Calculations on brookite titanium(IV) oxide (space group Pbca) with r2SCAN yield a net spin moment of 0.00 μB/atom. With r2SCAN+rVV10, we obtain for copper dinitrate (Cu(NO3)2) (space group Cmce) a net spin moment of 0.00 μB/atom. With r2SCAN, we obtain for tellurium(VI) oxide (TeO3) (space group R-3c) a net spin moment of 0.00 μB/atom. Calculations on Rb2K5Br7 (space group Immm) with r2SCAN+rVV10 yield a net spin moment of 0.00 μB/atom. Calculations on Bi2OS2 (space group P4/nmm) with PBE yield a net spin moment of 0.00 μB/atom. Calculations on vysotskite (PdS) (space group P42/m) with r2SCAN+rVV10 yield a net spin moment of 0.00 μB/atom. Calculations on Pb2V3O9 (space group P1) with r2SCAN+U (remark: the magnetic order is undecided) yield a net spin moment of 0.07 μB/atom. With r2SCAN+rVV10, we obtain for LiSiN (space group Cmcm) a net spin moment of 0.00 μB/atom. Calculations on MgRhB4 (space group Cmmm) with r2SCAN yield a net spin moment of 0.00 μB/atom. With r2SCAN, we obtain for Cs3H(SH)2 (space group Amm2) a net spin moment of 0.00 μB/atom. With r2SCAN, we obtain for Ti3Rh4 (space group R-3) a net spin moment of 0.00 μB/atom. Calculations on ZrSnO3 (space group R-3c) with r2SCAN yield a net spin moment of 0.00 μB/atom. With r2SCAN, we obtain for L21 YAu2In a net spin moment of 0.00 μB/atom. With r2SCAN, we obtain for RbRuI3 (space group P63/mmc) a net spin moment of 0.00 μB/atom. Calculations on LiAgB2 (space group R3m) with PBEsol yield a net spin moment of 0.00 μB/atom. Calculations on SrMg4 (space group I4/mmm) with r2SCAN yield a net spin moment of 0.00 μB/atom. With r2SCAN, we obtain for Rb2K3Cu7P4 (space group P-3m1) a net spin moment of 0.00 μB/atom. Calculations on CaPd3Be2 (space group P6/mmm) with PBEsol yield a net spin moment of 0.00 μB/atom. With r2SCAN+rVV10, we obtain for LaSnI (space group P-3m1) a net spin moment of 0.00 μB/atom. With r2SCAN, we obtain for dilithium peroxide (Li2O2) (space group P21/c) a net spin moment of 0.00 μB/atom. With PBE, we obtain for LaCuZn (space group Pnma) a net spin moment of 0.00 μB/atom. With r2SCAN+rVV10, we obtain for CeHg2O2F4 (space group P-3m1) a net spin moment of 0.00 μB/atom. Calculations on Ni2AlSi (space group P4/mmm) with r2SCAN yield a net spin moment of 0.00 μB/atom. With PBE, we obtain for MnNi2Sb (space group P42/mmc) (remark: not the ground state) a net spin moment of 1.05 μB/atom. Measurements on MnNi2Sb (Fm-3m) find a saturation moment per atom of 0.8175 μB (low-temperature magnetization).